Computed values

BaGdCuTe3 (Cmcm) by r²SCAN+rVV10 => ratio of bulk to shear moduli (K/G) 2.05, longitudinal sound velocity 3.22 km/s, sound velocity vT (shear mode) 1.75 km/s, average acoustic velocity 1.95 km/s, Debye temperature TD 185 K, amorphous limit of the lattice thermal conductivity 0.38 W/m·K; vs experiment: Debye temperature 183 K (calorimetric, T³ term of the low-temperature heat capacity)
BaMgAg2V2O8 (P-3), -0.8% uniaxial strain along [0001] by HSE06+BSE => binding energy Eb of the lowest-energy direct exciton 0.998 eV, E_opt (first bright exciton) 3.756 eV, refractive index at λ = 589 nm from the Bethe–Salpeter equation 2.172
CeHgBr6 (P-31m) by r²SCAN+rVV10 => quadrupole asymmetry parameter for cerium 0.01, Vzz at the Br nucleus 18.5 ×10²¹ V/m², quadrupole asymmetry parameter for bromine 0.81, magnitude of CQ(Br) 138 MHz, frequency of the uppermost Br NQR line 76.0 MHz
barium platinum oxide Ba₅Pt₂O₉ (P321), Cl_O, 6g position, fractional coordinates 0.18, 0.49, 0.03, growth environment where the defect forms most readily by r²SCAN with HSE06 band edges => defect formation energy at mid-gap 2.41 eV